Calculated properties

According to PBEsol+DMFT, orthorhombic strontium molybdate(IV) (SrMoO3) (Imma, No. 74) (+1.5% axial strain along [001] at fixed cross-section) has a Sommerfeld constant of 6.280 mJ/(mol K²). When SrMoO3 (Imma) is measured, the Sommerfeld coefficient is 7.9 mJ/(mol K²) (roughly, from the heat capacity, on single crystals).
At the r2SCAN level, NbFeSi (Cmcm) shows an E_above_hull of 56 meV/atom, a cohesive energy per atom of 5.76 eV/atom, a DOS(E_F) of 0.47 per eV per atom, a Sommerfeld constant without mass enhancement of 3.33 mJ/(mol K²) and a crystallographic density D_x of 7.03 g/cc.
According to r2SCAN, trigonal Y2Cu6Al (P-3m1, No. 164) has an E_above_hull of 60 meV/atom, a cohesive energy per atom of 4.15 eV/atom, a DOS(E_F) of 0.42 per eV per atom, a Sommerfeld constant without mass enhancement of 8.91 mJ/(mol K²) and a crystallographic density D_x of 6.79 g/cc.
At the r²SCAN+rVV10 level, demicheleite-(Br) (bismuth sulfobromide) (BiSBr) (Pnma, No. 62) shows a heat capacity at 50 K and constant volume of 34.5 J/(mol K), a heat capacity at 100 K and constant volume of 53.7 J/(mol K), a heat capacity at 200 K and constant volume of 67.5 J/(mol K), a heat capacity at 298 K and constant volume of 71.1 J/(mol K), a heat capacity at 600 K and constant volume of 73.8 J/(mol K) and a heat capacity at 1000 K and constant volume of 74.4 J/(mol K).